PBEsol predicts that ZrWSi (P3m1) has a lowest optical phonon frequency at Γ (imaginary shown as negative) of 132.1 cm-1. PBEsol gives marcasite-type RuAs2 (Pnnm) (at 6 GPa) a lowest optical phonon frequency at Γ (imaginary shown as negative) of 131.2 cm-1, a mean phonon thermal conductivity κph at a temperature of 300 K of 43.44 W/mK and a directionally averaged lattice thermal conductivity at 300 K without isotope scattering of 46.16 W/mK. When RuAs2 (Pnnm) at ambient pressure is measured, the thermal conductivity is 16 W/(m K) (polycrystal, 295 K, laser flash).